{"compound": "Nb on ZnS(110)", "method": "DFT-r2SCAN", "areal energy density of the interface [J m-2]": 0.14}
{"compound": "RuO₂(110)–ML ZrS₃ interface", "method": "r²SCAN+rVV10", "unrelaxed interfacial cleavage energy [J m-2]": 0.350, "interfacial spacing [angstrom]": 2.43, "work function Φ of the contact [eV]": 5.441, "vacuum level shift on adding the 2D layer [eV]": -0.029}
{"compound": "lead metastannate (PbSnO₃)", "space_group": "R3̄, No. 148", "method": "MACE-MPA-0 (machine-learned potential)", "remark": "doubtful: it relaxed to a cell whose proportions differ from the given one's by over 8%", "mean atomic volume [Å3/atom]": 19.4, "lab value": "PbSnO3 (Fd-3m): volume = 15.39 Å³/atom (diffraction)"}
{"compound": "TaW2Si6", "space_group": "C222", "method": "DFT-r2SCAN", "N(E_F) [per eV per atom]": 0.21}
{"compound": "NbW", "space_group": "Cmmm, No. 65", "method": "DFT-r2SCAN", "Nb-site V_zz [×10²¹ V/m²]": 4.59, "η_Q(Nb)": 0.86, "size of the Nb NMR quadrupolar coupling C_Q [MHz]": 35.5, "Nb NQR frequency ν_NQR (highest line) [MHz]": 5.55, "W-site V_zz [×10²¹ V/m²]": -9.28, "η_Q(W)": 0.67}
{"compound": "alpha-quartz SiO2", "space_group": "P3221", "system": "C on O's site next to Hf on Si's site", "method": "PBE0", "binding energy for C_O (q = 0) + Hf_Si (q = 0) ⇌ (C_O–Hf_Si) (q = 0) (energy cost of separating the pair) [eV]": -0.50}
{"compound": "Bi4Te3", "space_group": "R-3m", "method": "TM", "calculated E_gap [eV]": 0.00}
{"compound": "Zr₃SnN₂", "space_group": "P6₃/mmc, No. 194", "method": "DFT-r2SCAN", "average QTAIM charge of Zr [e]": 1.62, "average QTAIM charge of Sn [e]": -0.96, "average QTAIM charge of N [e]": -1.94}
{"compound": "Mn₅C₂", "space_group": "C2/c, No. 15", "method": "DFT-r2SCAN", "calculated E_gap [eV]": 0.00}
{"compound": "Sr₄As₂O(001)/MgGeAs₂(110)", "method": "r²SCAN+rVV10", "interface separation energy [J m-2]": 0.80, "shortest distance across the interface [angstrom]": 2.33, "interfacial dipole [eV]": -1.45}
{"compound": "MgAlGeN₃", "space_group": "P2₁, No. 4", "method": "DFT-r2SCAN", "D_calc [g cm⁻³]": 4.08, "cohesive energy [eV per atom]": 4.95}
{"compound": "Na3Ti2VSe6", "space_group": "C2/m", "method": "DFT-r2SCAN", "energy above the hull (EAH) [meV/atom]": 0.0, "cohesive energy [eV per atom]": 4.05, "D_calc [g cm⁻³]": 4.51}